DFT results

According to PBEsol+D3(BJ), Al3NO7 (R3m) (remark: doubtful) has an average electron effective mass of 6.44 m_e.
At the r²SCAN+rVV10 level, C<sub>6</sub>H<sub>7</sub>NO<sub>5</sub> (P-1, No. 2) shows an average electron effective mass of 11.00 m_e.
According to rVV10, GeS<sub>2</sub> (P4<sub>2</sub>/nmc, No. 137) (external pressure of 3 GPa) has an average electron effective mass of 0.18 m_e.
According to r²SCAN+U, KIn<sub>2</sub>WF<sub>8</sub> (C2/m, No. 12) has an average electron effective mass of 0.97 m_e.
According to r2SCAN meta-GGA, La2CuTiO6 (P21/c) has an average electron effective mass of 2.10 m_e.
At the r2SCAN meta-GGA level, AlB4N5 (I-4) (-1.5% uniaxial strain along [001]) (remark: doubtful) shows an average electron effective mass of 0.45 m_e.
At the r²SCAN+rVV10+SOC level, NaLaOsH<sub>6</sub> (F-43m, No. 216) shows an average electron effective mass of 0.80 m_e.
At the r²SCAN+rVV10 level, CsBaPSe4 (P21/m) shows an average electron effective mass of 0.72 m_e.
Experiment gives InGaZnO4 (R-3m) an electron mass of 0.2 m_e (Seebeck coefficient against carrier density). According to GAM, InGaZnO<sub>4</sub> (R3m, No. 160) has an average electron effective mass of 0.19 m_e.
At the MGGAC level, Cd<sub>2</sub>GaPN<sub>4</sub> (Pmn2<sub>1</sub>, No. 31) shows an average electron effective mass of 0.25 m_e.